Computed values

formula  symmetry  system  experiment  method  remark  result
WNi₂Rh₂  #12  -  -  r²SCAN  -  formation energy per atom -0.09 eV per atom
PbTi₂O₆  #12  O-site F (F_O), Wyckoff 4i, at 0.35 0 0.89 in direct coordinates  -  r2SCAN with HSE06 band edges  -  E_CBM - E(+1/0) 0.01 eV
hexagonal Gd₂O₃  #164  under +1.8% shear between [11-20] and [1-100]  -  GGA-PBEsol  -  maximum site-projected spin moment 6.778 μ_B; strain energy 0.713 meV atom⁻¹; shear stress component 0.906 GPa
ZrPd₅Au₆  #71  -  -  r²SCAN  -  D(EF) with spin-orbit interaction 0.40 per eV per atom
BaSrCu₂S₂F₂  #99  hole-type charge carriers  -  HSE06 + SOC  -  maximum PF/τ at 300 K 17 ×10¹⁰ W/(m K² s); maximum PF/τ at 600 K 30 ×10¹⁰ W/(m K² s); maximum PF/τ at 900 K 40 ×10¹⁰ W/(m K² s)
spinel CuTi₂S₄ (100) surface  -  Ti₂S₄ termination above Cu  -  r²SCAN  -  E_vac − EF 5.11 eV
BaMg₂FeH₈  #164  -  -  r²SCAN  -  Fröhlich α (electrons) 2.22; e⁻ polaron binding energy 137 meV; polaron-renormalized electron effective mass 1.2 m_e; hole Fröhlich coupling constant 6.33; average ħω_LO 60 meV
Sc₅HfN₆  #12  -  -  r²SCAN  -  bulk modulus B 225 GPa
La₃NiFeS₇  #173  -  -  r²SCAN  -  average Bader volume of La 20.7 Å³; average Bader volume of Ni 10.6 Å³; average Bader volume of Fe 11.4 Å³; average Bader volume of S 26.5 Å³
TaNbO4  Cmmm  -  -  r²SCAN  -  C44 106 GPa; C55 96.7 GPa; C66 46.2 GPa
ZnTe₀.₃₁₂₅Se₀.₆₈₇₅/Hg₀.₀₆₂₅Zn₀.₉₃₇₅S₀.₄₃₇₅Se₀.₃₇₅Te₀.₁₈₇₅ heterostructure, pseudomorphic on ZnSe(001)  -  -  -  HSE06 + SOC  -  conduction band lineup (Hg0.0625Zn0.9375S0.4375Se0.375Te0.1875 measured from ZnTe0.3125Se0.6875) -0.152 eV; valence band lineup (ZnTe0.3125Se0.6875 measured from Hg0.0625Zn0.9375S0.4375Se0.375Te0.1875) 0.381 eV; computed band gap Eg of ZnTe0.3125Se0.6875 1.83 eV; computed band gap Eg of Hg₀.₀₆₂₅Zn₀.₉₃₇₅S₀.₄₃₇₅Se₀.₃₇₅Te₀.₁₈₇₅ 2.06 eV
C₆H₄FNO₂  #2  under 1.5 GPa  -  HSE06+D3  -  computed smallest direct gap 4.856 eV
PrZrN₂  #166  -  -  r2SCAN with the coupling to phonons  -  γ (r2SCAN, with SOC correction if any) 3.70 mJ/(mol K²)
Ba₂PdZrSe₅  #36  -  -  r2SCAN+rVV10  -  ρλ along the worst axis 481 ×10⁻¹⁶ Ω m²
Mg₅Pd₃  #189  -  -  r²SCAN  metallic, and in good metals electrons carry most of the heat  B/G 2.72; longitudinal sound velocity vL 4.82 km s⁻¹; sound velocity vT (shear mode) 2.39 km s⁻¹; average acoustic velocity 2.69 km s⁻¹; Debye characteristic temperature 310 K; amorphous limit of the lattice thermal conductivity 0.80 W/(m·K)
K₂RuW₃O₁₂  #166  -  -  r²SCAN  -  O 2p orbital occupancy per atom 4.9; band center ε_2p − E_VBM of occupied O states -4.60 eV
NaRhZrO₄  #74  missing Na atom (v_Na)  -  r2SCAN with HSE06 band edges  further charges may be stable  no-phonon line energy for electron trapping by the defect in charge state 0 2.61 eV; Franck–Condon shift for electron capture at charge 0 0.57 eV; mean phonon energy of the q → q − 1 electron-capture transition with q = 0 59 meV; Huang–Rhys factor (lower bound) for electron capture in the 0 charge state 9.6; classical ΔEb for nonradiative electron capture at charge 0 1.82 eV; PL band maximum ħω_max for radiative capture of a CBM electron in charge state 0 2.04 eV
TlAuCl₄  #15  -  -  HSE  -  computed minimum vertical gap between the valence and conduction bands 2.46 eV; computed Eg^SOC 2.50 eV; computed direct gap Eg,dir with spin-orbit coupling included 2.50 eV
clinopyroxene CaFeGe₂O₆  -  -  -  r2SCAN+U  -  average Bader volume of Ca 11.8 Å³; average Bader volume of Fe 9.4 Å³; average Bader volume of Ge 7.9 Å³; average Bader volume of O 14.1 Å³
orthorhombic LaScO₃  #62  native Sc interstitial (Scᵢ)  -  r2SCAN with HSE06 band edges  -  zero-phonon line energy E_ZPL for capture of a hole by the defect with charge +2 4.27 eV
C₁₄H₄S₁₂  #4  uniaxial strain ∥ [100]: -0.8%  unstrained C14H4S12 (P21): volume 16.21 Å³/atom (210 K, diffraction)  HSE06+D3  -  V/N 16.7 A^3/atom
LiSr₂ReN₄  #11  -  -  r²SCAN  -  wavenumber of the most intense Raman band 971 cm⁻¹; % of total integrated Raman intensity in the dominant peak 32; Raman scattering efficiency of the most intense mode 550 ×10⁻⁹ per cm per sr; summed Raman efficiency ΣS_i (all peaks) 1700 ×10⁻⁹ per cm per sr; orientationally averaged clamped-ion permittivity 4.87
Ti₅TaN₆  #164  -  -  SevenNet-l3i5 (machine-learned potential)  -  V/N 9.8 A^3/atom
ScIrSi  #62  hole-type charge carriers  -  r2SCAN + SOC  The undoped crystal's own electrons and holes change the coefficient by 10 μV/K or more up to 10²¹ per cm³ at 300 K, up to 10²¹ at 600 K and up to 10²¹ at 900 K, and the second set's often at heavier doping and lower temperature too. Those values, of which some even have their sign reversed, hang on the overlap, and on giving electrons and holes the same relaxation time. HSE06 gives these bands no gap  Seebeck coefficient α for a doping density of 1e+18/cm³ at 600 K -10 uV/K; Seebeck coefficient α for a doping density of 1e+19/cm³ at 600 K -10 uV/K; Seebeck coefficient α for a doping density of 1e+20/cm³ at 600 K -9 uV/K; Seebeck coefficient α for a doping density of 1e+21/cm³ at 600 K 0 uV/K
P63/mmc LaSeF(0001) on Fm-3m BaF2(111)  -  -  -  r2SCAN+rVV10 with HSE06 band edges  -  valence band lineup (LaSeF measured from BaF₂) 4.01 eV; conduction band lineup (LaSeF measured from BaF₂) -2.37 eV
Hf₄FeCu₃  #47  -  -  r²SCAN  -  absolute value of the spin moment μS at the Hf site (SOC included) 0.28 μ_B; absolute value of the spin moment μS at the Fe site (SOC included) 1.63 μ_B; net spin magnetic moment including spin–orbit interaction 0.85 μB per formula unit
CdCN₂  #166  hole-type charge carriers  -  HSE06 + SOC  -  Seebeck coefficient α for a doping density of 1e+18/cm³ at 300 K 708 uV/K; Seebeck coefficient α for a doping density of 1e+19/cm³ at 300 K 510 uV/K; Seebeck coefficient α for a doping density of 1e+20/cm³ at 300 K 314 uV/K; Seebeck coefficient α for a doping density of 1e+21/cm³ at 300 K 127 uV/K
C₁₅H₁₄ClN  #9  -  -  r2SCAN+rVV10  -  electron DOS mass mde 16 m_e; CB effective density of states at 300 K 1.6e+21 cm^-3; gap to the next-higher conduction band 0.00 eV; effective mass of holes 3.0 m_e; hole DOS mass mdh 3.9 m_e; effective density of states at the valence band edge at 300 K 1.9e+20 cm^-3
Ga₄PAsSb₂  #38  -  -  r2SCANh  -  computed smallest direct gap 0.815 eV
B2 PdCu  -  under 16 GPa  PdCu (Pm-3m) at ambient pressure: volume 13.34 Å³/atom (diffraction)  HSE  -  V/N 12.4 A^3/atom
WVS₂Se₂  #187  -  -  DFT-LDA  -  average DOS within approximately ±0.2 eV of the Fermi level 0.522 states/eV per atom; maximum site-projected spin moment 0.020 μ_B; electron spin polarization in an energy window around EF -2.37 %
Tb₂Mg₃Ni₂  #65  -  -  r²SCAN  -  Tb 5d orbital occupancy per atom 2.5; mean energy of the filled terbium 5d states measured from the Fermi level -2.09 eV; Ni 3d orbital occupancy per atom 8.9; mean energy of the filled nickel 3d states measured from the Fermi level -1.93 eV